Crystal & Symmetry & Case & Functional & Remark & Result & experiment \\
\hline
ZnLa3O & Pm-3m & - & SG4 & - & wavenumber of the lowest-lying optical phonon at the Brillouin zone centre (negative if imaginary) 62.01 cm^-1 & - \\
Mg2RuFeO6 & R3 & R3 order with 23% unlike pairs & PET-OMat-S (machine-learned potential) & - & volume per atom 10.7 Å^3/atom & - \\
LaInWO6 & P-31c & - & DFT-r2SCAN & - & strongest infrared line wavenumber 228 cm^-1; IIR of the strongest band 2447 km/mol; ΣI_IR 11371 km/mol; max. polar LO freq. 702 cm^-1 & - \\
Sr3Sc2O5I2 & I4/mmm & - & a learned potential, harmonic, on a structure that the potential relaxed and DFT didn't & - & lowest zone-center optical phonon frequency (MLIP, imaginary shown as negative) -15 cm^-1; highest zone-centre mode wavenumber from an ML force field neglecting LO/TO splitting 784 cm^-1; lowest cell-doubling zone-boundary phonon frequency (MLIP, imaginary modes shown as negative) -63 cm^-1; most negative phonon frequency (MLIP, 0 if no imaginary modes) -63 cm^-1; phonon ω_max (MLIP) 837 cm^-1 & - \\
Li2YO6I & R-3 & at 12 GPa & DFT-r2SCAN & without LO-TO splitting & ω_max(Γ) 816 cm^-1 & - \\
Y6CoS4 & Cmcm & - & DFT-r2SCAN & - & μ_0M_s 0.054 T; spin polarization P at the Fermi energy 3 % & - \\
GdScS2I2 & Pmm2 & - & r2SCAN+rVV10 & - & abs(m_spin) on Gd (SOC) 6.93 Bohr magnetons & - \\
platinum pyrophosphate & P21/c & at 600 K & DFT-r2SCAN & - & frequency at 50% cumulative lattice thermal conductivity 51 cm^-1; frequency at 90% cumulative lattice thermal conductivity 136 cm^-1 & - \\
corundum-type vanadium(III) oxide & R-3c & - & DFT-PBEsol & doubtful & E_f -2.40 eV per atom & formation enthalpy -1219.4 kJ/mol (298 K) \\
NZP-type calcium titanium phosphate & - & - & GW (G0W0@r2SCAN) & - & theoretical VBM–CBM gap 5.49 eV & - \\
ZrSe3 & P21/m & +1% uniaxial strain along [010] & GFN1-xTB (tight binding) & - & volume per atom 22.1 Å^3/atom & unstrained ZrSe3 (P21/m): volume 23.74 Å³/atom (diffraction) \\
tin monoxide & P4/nmm & copper interstitial migration, tetragonal, q=+1 & DFT-r2SCAN & - & E_mig within the (0 0 1) plane 0.66 eV; upper bound to the energy barrier for migration in three dimensions 1.67 eV & - \\
trigonal PtS2(0001)/tetragonal BaAu2O4(100) junction & - & - & r2SCAN+rVV10 with HSE06 band edges & - & valence band offset ΔEv (positive if lower in the substrate) 1.45 eV; conduction band offset ΔEc (positive if lower in the substrate) -0.35 eV & - \\
Ta5VIr2 & P-4m2 & - & DFT-r2SCAN & - & unscreened plasma energy of the conduction electrons 3.71 eV; lowest plasmon energy 23.50 eV; solar absorptivity of the opaque material 36 %; luminous transmittance of a 10 nm thick film 11 %; spectral width of the hyperbolic regime 0.00 eV; absorptive part ε2 of the interband dielectric function averaged from 800 to 2500 nm 55 & - \\
MgNbAu2 & P4/mmm & - & DFT-r2SCAN & - & ⟨V_Bader⟩(Mg) 5.7 Å^3; ⟨V_Bader⟩(Nb) 14.7 Å^3; ⟨V_Bader⟩(Au) 24.6 Å^3 & - \\
NaIBr4 & C2/c & - & r2SCAN+rVV10 & - & I quadrupolar coupling constant CQ (absolute value) 2642 MHz; maximum iodine nuclear quadrupole resonance (NQR) frequency 793 MHz & - \\
Zr3Al & Pm-3n & - & DFT-r2SCAN & - & unscreened plasma energy of the conduction electrons 3.52 eV; lowest plasmon energy 15.77 eV; plasmonic figure of merit −ε′/ε″ at 633 nm 0.33; solar absorptivity of the opaque material 34 %; luminous transmittance of a 10 nm thick film 21 %; absorptive part ε2 of the interband dielectric function averaged from 800 to 2500 nm 54 & - \\
(10-11)-oriented CaZn2Sb2 surface & P-3m1 & outermost layer Zn, subsurface Sb & r2SCAN+rVV10 & - & surface energy per unit area 0.48 J m⁻² & - \\
Zr3Ti2Si3 & P63/mcm & - & DFT-r2SCAN & - & bulk modulus B0 139 GPa & - \\
ordered Mg0.5Hg0.5Se & P-4m2 & selenium-site vacancy (V_Se), in the growth that favours it most & r2SCAN+rVV10 with HSE06 band edges & - & midgap formation energy 1.66 eV & - \\
V8Mo & I4/mmm & (100) surface, 13.4 Å film & MACE-MPA-0 (machine-learned potential) & - & surface energy per unit area 2.84 J m⁻² & - \\
(10-10)-oriented AgCuF6 surface & R-3 & 4.5 Å film & DFT-PBEsol & - & E_vac − E_VBM 8.67 eV & - \\
iron(III) niobate & I-4m2 & - & DFT-HSE06 & - & largest sphere-integrated Fe moment magnitude 4.00 Bohr magnetons & - \\
Y2NiIr3 & R-3m & - & DFT-r2SCAN & - & intraband plasma frequency 3.51 eV; Fermi velocity vF (rms) 3.52 ×10⁵ m/s; product of electrical resistivity ρ and carrier mean free path λ 14.8 ×10⁻¹⁶ Ω m²; minimum plasma frequency 3.45 eV; ħω_p (max) 3.63 eV; best-axis ρλ 13.8 ×10⁻¹⁶ Ω m² & - \\
CuGe2P3 & Cc & holes & r2SCAN+SOC & The undoped crystal's own electrons and holes change the coefficient by 10 μV/K or more up to 10¹⁸ per cm³ at 300 K, up to 10¹⁹ at 600 K and up to 10²⁰ at 900 K, and the second set's often at heavier doping and lower temperature too. Those values, of which some even have their sign reversed, hang on the gap, and on giving electrons and holes the same relaxation time. r2SCAN usually makes a gap too narrow. HSE06 gives these bands a gap of 0.64 eV & maximum power factor divided by relaxation time at 300 K with a Seebeck coefficient magnitude of at least 100 μV/K 8.4 ×10¹⁰ W/(m K² s) & - \\
YFe2Ge2 & I4/mmm & - & DFT-r2SCAN & - & Ge quadrupolar coupling constant CQ (absolute value) 31.2 MHz; maximum germanium nuclear quadrupole resonance (NQR) frequency 5.20 MHz & - \\
ScZrAg6 & Pmm2 & - & DFT-r2SCAN & - & Sc 3d contribution to N(EF) in states per eV per Sc atom 0.92; Zr 4d contribution to N(EF) in states per eV per Zr atom 1.63; Ag 4d contribution to N(EF) in states per eV per Ag atom 0.055 & - \\
Nb3P & I-4 & - & DFT-r2SCAN & - & real part of the dielectric function at 633 nm 0.27; imaginary part of the dielectric function at 633 nm 28 & - \\
chromium aluminum carbide MAX phase & - & - & r2SCAN+D4 & - & G_iso 137 GPa; effective isotropic Young modulus Y 325 GPa; polycrystalline Poisson's ratio ν 0.183; elastic stiffness coefficient c11 355 GPa; elastic stiffness coefficient c12 66.1 GPa; elastic stiffness coefficient c13 85.7 GPa & shear modulus 121 GPa (ceramic), Young's modulus 288 GPa (sample of density 5.1 g/cm3), Poisson's ratio 0.2 \\
FeCoAl4O8 & F-43m & - & MACE-MPA-0 (machine-learned potential) & not the ground state & bulk modulus B0 188 GPa & - \\
CaY2AlO & P4/mmm & - & DFT-r2SCAN & - & E_f -1.46 eV per atom & - \\
BiIn2GaS6 & P21/m & - & r2SCAN+rVV10 & - & volume per atom 23.3 Å^3/atom & - \\